Computed values

At the HSE06 level, β-CuSCN (P6_3mc, no. 186) shows a calculated Eg (direct) of 3.53 eV, a ρ_calc of 2.81 g cm⁻³ and a ΔE vs. competing phases of 257 meV/atom. In experiments on CuSCN (phase not stated), the density is 2.85 g/cm³ (described as amorphous powder). In experiments on CuSCN (rhombohedral beta-CuSCN, R3m), the smallest direct gap is 3.84 eV (film, UV-vis absorption).

At the HSE06 level, Na4BiInO6 (C2, no. 5) shows a calculated Eg (direct) of 3.10 eV, a calculated Eg^SOC of 3.03 eV and a calculated smallest direct gap including spin–orbit coupling (SOC) of 3.12 eV.

According to HSE06, TlAgTcBr6 (P312, no. 149) has a calculated Eg (direct) of 1.84 eV.

At the HSE06 level, scheelite-type SrMoO4 (I41/a) shows a calculated Eg (direct) of 5.25 eV and a calculated Eg^SOC of 5.24 eV.

At the HSE06 level, AgAuS3 (P21/c) shows a calculated Eg (direct) of 1.72 eV, a calculated Eg^SOC of 1.65 eV and a calculated smallest direct gap including spin–orbit coupling (SOC) of 1.69 eV.

At the r2SCAN+rVV10 level, K3H2Cl (P-3m1, no. 164) shows a calculated Eg (direct) of 4.26 eV.

According to HSE06, PmAlH6 (R-3m, no. 166) (remark: 4f levels left out) has a calculated Eg (direct) of 3.77 eV.

According to HSE06, RbAuSe2 (P4/mbm, no. 127) has a calculated Eg (direct) of 2.12 eV, a calculated Eg^SOC of 1.77 eV and a calculated smallest direct gap including spin–orbit coupling (SOC) of 2.09 eV.

At the HSE06 level, LiCm2IrO6 (P2_1/c, no. 14) shows a calculated Eg (direct) of 1.09 eV.

According to r2SCAN, LaB2O4Cl (P-1) has a calculated Eg (direct) of 4.97 eV.

At the HSE06 level, K2NaYF6 (Fm-3m) shows a calculated Eg (direct) of 8.58 eV.

At the HSE06 level, Zn2GeSiN4 (P2_1, no. 4) shows a calculated Eg (direct) of 4.16 eV.

At the HSE06+D3 level, Ba2TaN3 (C2/c, no. 15) shows a calculated Eg (direct) of 2.98 eV, a calculated Eg^SOC of 2.94 eV, a ρ_calc of 7.15 g cm⁻³ and a ΔE vs. competing phases of -248 meV/atom.

According to HSE06, Ba10Cu5O17 (P-1) has a calculated Eg (direct) of 1.12 eV.

At the r2SCAN level, Na2NiSeS (Cmc21) shows a calculated Eg (direct) of 1.16 eV.

At the HSE06 level, SmRhO3 (Pnma, no. 62) (remark: 4f levels left out) shows a calculated Eg (direct) of 2.40 eV.

According to HSE06, Pb2AuI7 (P-1) has a calculated Eg (direct) of 1.52 eV, a calculated Eg^SOC of 1.30 eV and a calculated smallest direct gap including spin–orbit coupling (SOC) of 1.44 eV.

At the GW (G0W0 from r2SCAN) level, scheelite-type AgTcO4 (I41/a) shows a calculated Eg (direct) of 3.22 eV, a renormalisation factor Z at the valence-band maximum of 0.70, a Z_CBM of 0.75, a calculated Eg^SOC of 2.98 eV and a calculated smallest direct gap including spin–orbit coupling (SOC) of 3.14 eV.

At the r2SCAN+U level, NaTl2WF6 (C2/m, no. 12) shows a calculated Eg (direct) of 2.21 eV and a calculated Eg^SOC of 1.87 eV.

According to HSE06, C24H40FeN2O4 (P-1, no. 2) has a calculated Eg (direct) of 4.75 eV and a calculated Eg^SOC of 4.71 eV.

According to r2SCAN, AlMo2N5 (P-3) has a calculated Eg (direct) of 0.28 eV.

At the HSE06 level, cubic CsSnCl3 (at the r2SCAN+rVV10 geometry) shows a calculated Eg (direct) of 1.14 eV. Experimentally, CsSnCl3 (Pm-3m) has a band gap of 2.83 eV (cubic perovskite, powder, 300 K, UV-visible diffuse reflectance).

According to HSE06, Ce(NH3)3Cl3 (P-1, no. 2) has a calculated Eg (direct) of 4.77 eV.

At the r2SCANh level, Er3Al5O12 (Ia-3d, no. 230) (remark: 4f levels left out) shows a calculated Eg (direct) of 6.22 eV.